First-principles data

When NaMgF3 (Pnma) is measured, the volume is 11.23 Å³/atom (225 K, diffraction). Calculations on orthorhombic perovskite NaMgF3 with r2SCAN meta-GGA yield an average volume per atom of 11.0 Å^3/atom.
With HSE06 hybrid DFT, we obtain for Ag2Zn3Al3 (space group R32) an average volume per atom of 16.3 Å^3/atom.